With r2SCAN, we obtain for Ta2RuPdSn2 [I-42d] a K/μ of 2.42, a longitudinal acoustic velocity of 4.84 km/s, a transverse elastic wave velocity vt of 2.50 km/s, a mean sound speed of 2.80 km/s, a Debye temperature TD of 308 K and a κ_min of 0.75 W/(m·K).
Calculations on Mg5S3Se2 [Cm] (+2.4% biaxial strain in the (001) plane) with r2SCAN yield a lowest zone-center optical phonon frequency (negative if imaginary) of 75.85 1/cm, a mean electronic dielectric constant ε∞ of 3.978 and an orientationally averaged refractive index in the long-wavelength limit of 1.994.
With r2SCAN, we obtain for MgRhGe2 [Cmcm] a Vzz(Mg) of -2.36 ×10²¹ V/m², a (Vxx − Vyy)/Vzz at the Mg site of 0.92, a magnitude of e²qQ/h at the Mg site of 11.3 MHz, a Mg NQR frequency ν_NQR (highest line) of 3.04 MHz, a Vzz(Rh) of -2.37 ×10²¹ V/m² and a (Vxx − Vyy)/Vzz at the Rh site of 0.07.
With r2SCAN, we obtain for La4RhAg3 [P4/mmm, #123] a distance between the nearest lanthanum and rhodium atoms of 3.11 Å and a distance between the nearest lanthanum and silver atoms of 3.27 Å.
Calculations on LiCePO [P4/nmm, #129] with r2SCAN yield a Vzz(Li) of -0.06 ×10²¹ V/m², a (Vxx − Vyy)/Vzz at the Li site of 0.00, a magnitude of e²qQ/h at the Li site of 0.058 MHz, a Li NQR frequency ν_NQR (highest line) of 0.029 MHz, a Vzz(P) of -0.49 ×10²¹ V/m² and a (Vxx − Vyy)/Vzz at the P site of 0.00.
With r2SCAN0, we obtain for In2Ga2AsP3 [R3m] (at 1 GPa) a calculated energy band gap of 1.63 eV.
Calculations on V5Mo [P-3m1, #164] with r2SCAN yield a formation energy of -0.06 eV per atom.
With r2SCAN+rVV10, we obtain for W3MoTe6Se2 [P-6m2, #187] (at 600 K) a phononic part of the thermal conductivity for heat flow along the crystallographic a axis of 16 W/(m·K), a lattice thermal conductivity along the b axis of 16 W/(m·K) and a lattice thermal conductivity along the c axis of 0.59 W/(m·K).
Calculations on NaNbF6 [Fm-3m, #225] with r2SCAN yield a bulk elastic modulus of 26 GPa. Experiment gives it a bulk modulus of 14.6 GPa (high-pressure powder diffraction).
With r2SCAN, we obtain for SrSiN2 [C2/c, #15] a me* at 6° from the ab-plane normal of 1.1 m_e and an electron effective mass perpendicular to that direction of 0.49 m_e.
Calculations on PbGeSeTe [R3m, #160] with PBEsol yield a D_calc of 7.391 g/cc, an avg. NN distance rNN of 2.910 Å, a lattice parameter a of 4.225 Å, a cell length c of 21.20 Å and a ⟨dNN⟩ (Ge site, 6-fold coordination) of 2.910 Å.
With r2SCAN + SOC, we obtain for electrons in MgHgZn2Se4 [I-42m] a maximum S²σ/τ at 300 K of 1.4 ×10¹⁰ W/(m K² s), a maximum S²σ/τ at 600 K of 3.9 ×10¹⁰ W/(m K² s) and a maximum S²σ/τ at 900 K of 7.0 ×10¹⁰ W/(m K² s).
With r2SCAN, we obtain for LaYGa6 [P-6m2, #187] an imaginary dielectric function ε2 (interband only) at 0.5 eV of 48, an imaginary dielectric function ε2 (interband only) at 0.75 eV of 38, an imaginary dielectric function ε2 (interband only) at 1 eV of 39, an imaginary dielectric function ε2 (interband only) at 1.25 eV of 42, an imaginary dielectric function ε2 (interband only) at 1.5 eV of 50 and an imaginary dielectric function ε2 (interband only) at 2 eV of 33.
With r2SCAN+rVV10, we obtain for tetragonal IrO2(100) on an orthorhombic ZnSiN2(010) substrate (remark: this method failed a lab check: work of separation) an interface separation energy of 2.35 J/m^2.
With r2SCAN, we obtain for LiGdP2S6 [P-1, #2] a site-resolved magnetic moment (Gd) of 6.98 μ_B.
With PET-OMat-S (machine-learned potential), we obtain for AsNiO3 [Pnma, #62] (remark: not the ground state) a Hill shear modulus of 41.43 GPa, a Young's modulus (Voigt–Reuss–Hill average) of 109.7 GPa, a Poisson's ratio (Voigt–Reuss–Hill average) of 0.324, a speed of sound (longitudinal, polycrystalline) of 5.384 km/s, a transverse elastic wave velocity in the polycrystal of 2.748 km/s and a Debye temperature ΘD from the average sound velocity of 412.2 K.